Simulation summary

## ZrVGe2 (space group P4/mmm)
GGA-PBEsol results
net spin moment: 0.12 μ_B/atom

## cadmium(II) selenide (space group Cmc2_1)
vdW-DF-cx results
computed Eg: 0.74 eV
measured: CdSe (P63mc): band gap 1.75 eV (n-type)

## half-Heusler lithium zinc nitride
GGA-PBEsol results
remark: without LO-TO splitting
highest-frequency Γ mode without LO–TO splitting: 481 cm^-1

## CeSbN (space group P4/nmm)
r2SCAN, harmonic results
minimum optical phonon frequency at q = 0 (r2SCAN, imaginary given as negative): 40 cm^-1
ω_max(Γ) (r2SCAN, no LO-TO splitting): 436 cm^-1
DFT (r2SCAN) frequency of the lowest-lying period-doubling lattice mode (imaginary taken as negative): 25 cm^-1
max. imag. phonon freq. (r2SCAN, listed as negative, 0 if none): 0 cm^-1
maximum phonon wavenumber at the r2SCAN level: 550 cm^-1
first moment of the normalized r2SCAN phonon density of states: 203 cm^-1

## HgBe2F6 (space group C2/c)
HSE06 results
computed Eg: 5.24 eV

## Tl2PtSiSe4 (space group I4/mcm)
HSE06 results
computed direct gap Eg^dir: 1.33 eV

## Cs3Tl2In (space group I4/mmm)
GGA-PBE results
volume: 60.6 Å^3/atom

## La2NiSb (space group Pnma)
r²SCAN results
mass density: 6.77 g/cm3

## TaNbO5 (space group Cm)
r2SCAN+D4 results
mass density: 6.06 g/cm3
energy above the convex hull of competing phases: 22 meV atom⁻¹

## calcium chlorite (space group C2)
r²SCAN results
mass density: 2.24 g/cm3
cohesive energy: 3.09 eV atom⁻¹
measured: Ca(ClO2)2 (phase not stated): density 2.71 g/cm³ (298 K)

## 1T-tantalum(IV) selenide (space group P-3m1)
r²SCAN results
rms electron velocity at the Fermi level: 5.89 10⁵ m/s
mean in-plane plasma energy ħω_p from r²SCAN: 5.21 eV

## NaTaO2 (space group P-6m2)
r²SCAN results
volume: 10.9 Å^3/atom

## CsCuF4 (space group I4/mcm)
r²SCAN results
ε∞: 2.42

## (11-20)-oriented Cd2SSe surface (space group R3m), slab thickness = 8.4 Å
HSE06@PBE results
CBM depth below vacuum: 4.08 eV

## Co2CuGa2Ge (space group Cmmm)
r²SCAN results
maximum on-site magnetic moment: 0.89 Bohr magnetons
saturation magnetisation μ_0M_s: 0.00 T
absolute spin polarisation at the Fermi level: 0.0 %
E(lowest non-FM order) − E(FM): -1 meV per magnetic atom

## LaPdSnH2 (space group P6_3/mmc)
r2SCAN+rVV10 results
spin polarization of the current (negative for minority spin): 0.0 %
rms electron velocity at the Fermi level: 6.41 10⁵ m/s
minimum plasma frequency over all directions: 3.60 eV
ρ × λ: 18.0 10⁻¹⁶ Ω m²
resistivity–mean free path product along the most favorable axis: 12.4 10⁻¹⁶ Ω m²
resistivity times electron mean free path along the axis where the product is largest: 23.3 10⁻¹⁶ Ω m²

## Rb6O2Te (space group P-31m)
the Bethe-Salpeter equation (on r2SCAN's bands) results
BSE binding energy of the lowest singlet exciton: 0.477 eV
first bright exciton energy above S1: 293 meV
first bright exciton's total oscillator strength: 0.13 per nm³

## SbBiSeTe2, nanosheet, bilayer, 180° twist, Te on top of Te
PBE+D3 results
bilayer binding energy: 0.206 J/m2

## K2PdBr5 (space group C2/m)
HSE06 results
computed Eg: 0.93 eV

## B8PN7 (space group P3m1)
GFN1-xTB (tight binding) results
volume: 6.6 Å^3/atom

## α-CsCl (space group Pm-3m), at 1.5 GPa
r²SCAN results
volume: 33.0 Å^3/atom
measured: CsCl (Pm-3m) at ambient pressure: volume 34.84 Å³/atom (diffraction)

## 1T-hafnium(IV) selenide (space group P-3m1), (0001) in-plane biaxial strain of +1%
vdW-DF2 results
lowest zone-centre optic mode frequency (negative when imaginary): 64.17 cm^-1

## MnNi2Pd (space group P4/mmm)
r²SCAN results
E_form: -0.21 eV atom⁻¹

## MgAlGe (space group P4/nmm)
r²SCAN results
volume: 18.8 Å^3/atom